Calculated properties

Task: estimate the GGA-PBE result for wurtzite lithium chloride (-2.4% biaxial strain in the (0001) plane).
Answer: static dielectric constant 4.6
Experiment gives unstrained LiCl (NaCl type, Fm-3m) a static permittivity of 11.05.

Q: What does vdW-DF-cx give for MoO3-II (space group P21/m)?
A: The density is 4.62 g/cm³.
Experiment gives MoO3 (orthorhombic, Pnma) a density of 4.71 g/cm³.

Task: estimate the GGA-PBE result for FeVO2F4 (space group Pc, monoclinic).
Answer: density 3.23 g/cm³ and cohesive energy 4.94 eV/atom

Task: estimate the r²SCAN result for ferric orthophosphate (space group P1, triclinic).
Answer: largest atomic moment 3.76 μB, magnetisation 0.00 T and lead of parallel spins over the best other order -25 meV per magnetic atom
Experiment gives FePO4 (Pnma) an ordered moment of 4.15 μB (for Fe, at 2 K, by neutron diffraction, on a powder).

Task: estimate the r²SCAN result for Er4Pt3 (space group R-3m, rhombohedral).
Answer: volume 22.7 Å³/atom

Q: What does r²SCAN give for trihafnium tetranitride (space group Fd-3m, cubic)?
A: The calculated band gap is 1.29 eV.
In experiments on Hf3N4 (I-43d), the band gap is 2.05 eV (soft X-ray absorption and emission spectroscopy).

Task: estimate the r²SCAN result for Ag2P3 (space group C2/m, monoclinic).
Answer: density 5.24 g/cm³, energy above competing phases 14 meV/atom and cohesive energy 3.21 eV/atom
Measurements on Ag2P3 (phase not stated) find a density of 4.63 g/cm³ (293 K).

Task: estimate the GGA-PBE result for sodium metaniobate (phase Q).
Answer: volume 12.3 Å³/atom
Experimentally, it has a volume of 12.28 Å³/atom (diffraction).